First-principles data

When CaFe2O4 (Pnma) is measured, the ordered moment is 4 μB (for Fe, 4.2 K).
Task: estimate the r2SCAN meta-GGA result for CaFe2O4 (P1).
Answer: largest atomic moment 3.65 μB and magnetisation 0.00 T

Q: What does r2SCAN+rVV10 give for AgMnTe3 (R-3)?
A: The nearest neighbours (Mn–Te) is 2.69 Å and the nearest neighbours (Ag–Te) is 2.79 Å.

Task: estimate the r2SCAN meta-GGA result for RuRh2Pd (R-3m).
Answer: mean Bader basin volume (Ru) 13.2 Å³, mean Bader basin volume (Rh) 14.0 Å³ and mean Bader basin volume (Pd) 14.5 Å³

Task: estimate the r2SCAN meta-GGA result for Y3ZrS6 (R-3).
Answer: log moment slope with log volume 0.28 and hydrostatic bulk modulus 70.7 GPa

Q: What does HSE06 + spin-orbit coupling give for free holes in Ag2CdSiTe2Se2 (Fmm2)?
A: The highest power factor over relaxation time (with a coefficient of at least 100 microvolt per K, 300 K) is 15 ×10¹⁰ W/(m K² s).

Q: What does HSE06 hybrid DFT give for LiGe3SbTe5 (R3m)?
A: The computed least direct gap is 1.17 eV and the computed band gap with spin-orbit coupling is 0.72 eV.

Q: What does r2SCAN meta-GGA give for LiMnP (R-3m)?
A: The computed band gap is 1.2 eV.

Task: estimate the r2SCAN meta-GGA result for Na2InGaF6 (R3).
Answer: energy above hull 60 meV/atom, cohesive energy 3.99 eV/atom and density 3.85 g/cm³

Task: estimate the HSE06 hybrid DFT result for PdHg2Zn2 (R-3m) (remark: doubtful: it includes the strain energy of another functional's geometry).
Answer: energy of formation -0.2 eV per atom

Experimentally, GeO2 (rutile, P42/mnm) has a band gap of 4.68 eV (10 K, optical absorption).
Task: estimate the HSE06 hybrid DFT result for α-PbO2-type GeO2 (Pbcn).
Answer: computed least direct gap 3.90 eV

Task: estimate the r2SCAN meta-GGA result for LaHfO2N (I212121).
Answer: shear modulus 99.7 GPa, Young's modulus 254 GPa, Poisson ratio 0.27, density 8.68 g/cm³, hydrostatic bulk modulus 184 GPa and universal anisotropy index 0.11

Task: estimate the r2SCAN meta-GGA result for Ru3Sn2S2 (R-3m).
Answer: sizes of spin moments (with spin-orbit coupling, Ru) 0.43 μB

Experiment gives Ni2B (tetragonal, I4/mcm) a formation enthalpy of -63.8 kJ/mol (298 K).
Q: What does r2SCAN meta-GGA give for Ni2B (C2/m)?
A: The energy of formation is -0.3 eV per atom.

Q: What does r2SCAN+rVV10 give for CaInSb (I4/mmm)?
A: The states at Fermi level with spin-orbit coupling is 0.65 per eV per atom.

Q: What does r2SCAN meta-GGA give for La4ZnGaO (Cmcm)?
A: The width of hyperbolic range is 0.00 eV and the mean interband ε2 from 800 to 2500 nm is 31.

In experiments on Bi12GeO20 (I23), the refractive index is 2.55.
Q: What does PBE0 give for sillenite-type Bi12GeO20 (remark: of the electrons alone, at long wavelengths)?
A: The refractive index is 2.29 and the birefringence is 0.000.